cubic Yb3TlN [Pm-3m]; r²SCAN; states at Fermi level with spin-orbit coupling: 3.85 per eV per atom
cubic Sr3B2N4 [Pm-3m], electron carriers; HSE06 with spin–orbit coupling; Seebeck coefficient at 600 K (doping 1e+18 per cm³): -461 μV/K; Seebeck coefficient at 600 K (doping 1e+19 per cm³): -267 μV/K; Seebeck coefficient at 600 K (doping 1e+20 per cm³): -102 μV/K
FeNi(100) (P4/mmm)/La2O3(0001) (P-3m1); r²SCAN+rVV10 with HSE06 band edges (remark: this method failed a lab check: a barrier's change between two metals on one substrate); electron barrier: 1.82 eV; hole barrier: 3.45 eV
tetragonal Zn3P2S8 [P-4n2], sulfur-on-zinc antisite, 4h position, fractional coordinates 0, 0.5, 0.02; r²SCAN with HSE06 band edges (remark: further charges may be stable); transition level above valence band (0/-1): 1.52 eV; transition level below conduction band (0/-1): 1.94 eV; transition level above valence band (-1/-2): 1.93 eV; transition level below conduction band (-1/-2): 1.52 eV
tetragonal ZrAlGa2 [P4/mmm]; BEEF-vdW; density of states within about 0.2 eV of the Fermi level: 0.467 states/eV per atom; mean Fermi velocity: 6.922 10⁵ m/s
trigonal Ti6In2N [P-3m1], (0001) surface, terminated by 2 Ti over TiIn; r²SCAN; moment within spheres of topmost atoms (Ti): 0.69 μB
fingerite (Cu11V6O26); r²SCAN; rms displacement along one axis at 0 K (Cu): 0.044 Å; rms displacement along one axis at 0 K (V): 0.038 Å; rms displacement along one axis at 0 K (O): 0.059 Å
monoclinic LaCuMgSe3 [P21/m], electron carriers; HSE06 with spin–orbit coupling; highest power factor over relaxation time (300 K): 3.5 ×10¹⁰ W/(m K² s); highest power factor over relaxation time (600 K): 10 ×10¹⁰ W/(m K² s); highest power factor over relaxation time (900 K): 19 ×10¹⁰ W/(m K² s)
WMo3S8 [P-6m2], at 300 K; r²SCAN+rVV10; median speed (heat carriers along the best direction): 2.9 km/s; median lifetime (heat carriers along the best direction): 48 ps
monoclinic Mg2Ag2Au3 [C2/m]; r²SCAN; interband ε2 (3 eV): 5.8; interband ε2 (5 eV): 3.7
amorphous 68.4TiO2-15HfO2-7Nb2O5-9.6SiO2 (mol%); r²SCAN+rVV10 (remark: a learned potential made the glass); electronic dielectric constant: 4.99; static dielectric constant: 24.0
GaAs (gallium arsenide), hydrogen interstitial adjacent to a gallium-on-arsenic antisite; HSE06; transition level above valence band (+1/0): 0.18 eV; transition level below conduction band (+1/0): 1.16 eV; transition level above valence band (0/-1): 0.43 eV; transition level below conduction band (0/-1): 0.92 eV
hexagonal tungsten carbide [P-6m2]; r²SCAN; thermal pressure at 300 K (a): 4.1 MPa/K; thermal pressure at 300 K (b): 4.1 MPa/K; thermal pressure at 300 K (c): 4.5 MPa/K
trigonal Be3Zn3S4Te2 [P3m1]; GGA-PBEsol; elastic constant C13: 37.25 GPa; elastic constant C33: 153.4 GPa; elastic constant C44: 33.10 GPa; Poisson's ratio (Hill average): 0.271; longitudinal speed of sound in a polycrystal: 5.370 km/s; transverse speed of sound in a polycrystal: 3.008 km/s
monoclinic Cu11Mn13O32 [C2/m]; r²SCAN+U (remark: without scattering by electrons or spins); mean lattice thermal conductivity with one isotope of each element at 300 K by the Boltzmann equation in r2SCAN+U: 4.65 W/(m K)
brannerite-type cadmium metavanadate, indium-on-cadmium substitution, at the defect's most favorable μ limit; r²SCAN with HSE06 band edges (remark: further charges may be stable); formation energy with Fermi level in mid gap: -0.61 eV
A15 Ti3Pt, +2.25% shear, axes [110] and [001]; r²SCAN; density of states within about 0.2 eV of the Fermi level: 1.186 states/eV per atom; energy relative to the unstrained cell: 1.302 meV/atom; shear stress: 1.193 GPa
CaPdPtIn2 [P4/nmm]; r²SCAN; reflectance (450 nm): 51 %; reflectance (550 nm): 65 %; reflectance (633 nm): 69 %; reflectance (650 nm): 69 %
orthorhombic CaP4O11 [Cmce], yttrium-on-calcium substitution, at the defect's most favorable μ limit; r²SCAN with HSE06 band edges (remark: further charges may be stable); formation energy with Fermi level in mid gap: 0.44 eV
monoclinic Na3Mg3Sc3TeSe8 [Cm]; HSE06; calculated band gap: 2.31 eV
orthorhombic Cs6Te2Se [Immm]; r²SCAN+rVV10; nearest neighbours (Cs–Se): 3.64 Å; nearest neighbours (Cs–Te): 3.81 Å
monoclinic Cs2Ac2NpS6 [C2/m]; r²SCAN+rVV10; hole mass (along b): 3.4 m_e; hole mass (at 3° from a): 5.2 m_e; hole mass (at 3° from the normal to the ab plane): 37 m_e
orthorhombic CaSn2S4 [Ama2], bismuth-on-tin substitution (4-fold site), Bi doping level: 12.5%; r²SCAN; lattice constant a: 9.665 Å; lattice constant b: 10.37 Å; lattice constant c: 7.428 Å; mean distance from the doped site to its 4 nearest neighbours: 2.682 Å; change in volume per atom: 4.257 %
cubic VRhSn [F-43m]; r²SCAN; static dielectric constant: 44.4
trigonal MgNiO2 [P-3m1], temperature: 300; Boltzmann equation in PET-OMat, on a structure that the potential relaxed and DFT didn't; mean lattice thermal conductivity at 300 K by the Boltzmann equation in a learned potential: 14.63 W/(m K); lattice thermal conductivity in its best direction at 300 K by the Boltzmann equation in a learned potential: 16.38 W/(m K); lattice thermal conductivity in its worst direction at 300 K by the Boltzmann equation in a learned potential: 11.11 W/(m K); ratio of the best direction's lattice thermal conductivity to the worst's at 300 K by the Boltzmann equation in a learned potential: 1.47; mean lattice thermal conductivity with one isotope of each element at 300 K by the Boltzmann equation in a learned potential: 15.33 W/(m K); mean width of the phonons, as a share of their frequency, at 300 K by the Boltzmann equation in a learned potential: 1.44 %
monoclinic Pt2Se3Te [C2/m], atomically thin sheet, 3 ML; LDA; density of states within about 0.2 eV of the Fermi level: 0.219 states/eV per atom
tetragonal ScTi2Pd9 [P4/mmm]; r²SCAN; mean Bader basin volume (Sc): 9.9 Å³; mean Bader basin volume (Ti): 9.6 Å³; mean Bader basin volume (Pd): 16.8 Å³
Mn2Au(103) (I4/mmm)/LaVO4(010) (P21/c) junction; r²SCAN+rVV10 (remark: this method failed a lab check: work of separation); work of separation: 1.15 J/m²
r-boron monosulfide [R-3m], bromine-on-sulfur substitution, at the defect's most favorable μ limit; r²SCAN+rVV10 with HSE06 band edges; formation energy with Fermi level in mid gap: 3.46 eV
monoclinic H3PO4 (phosphoric acid) [Cm]; r²SCAN+D3(BJ); volume: 8.7 Å³ per atom [experimental value: H3PO4 (P212121): volume 8.30 Å³/atom (295 K, diffraction)]
rhombohedral ZnSnTe2 [R-3m], SL with (m, n) = (2, 2); SG4; volume: 26.2 Å³ per atom
orthorhombic BaV6O11 [Cmcm]; r²SCAN+U; vibrational free energy (50 K): 67 meV/atom; vibrational free energy (100 K): 66 meV/atom; vibrational free energy (200 K): 59 meV/atom; vibrational free energy (298 K): 44 meV/atom; vibrational free energy (600 K): -36 meV/atom; vibrational free energy (1000 K): -198 meV/atom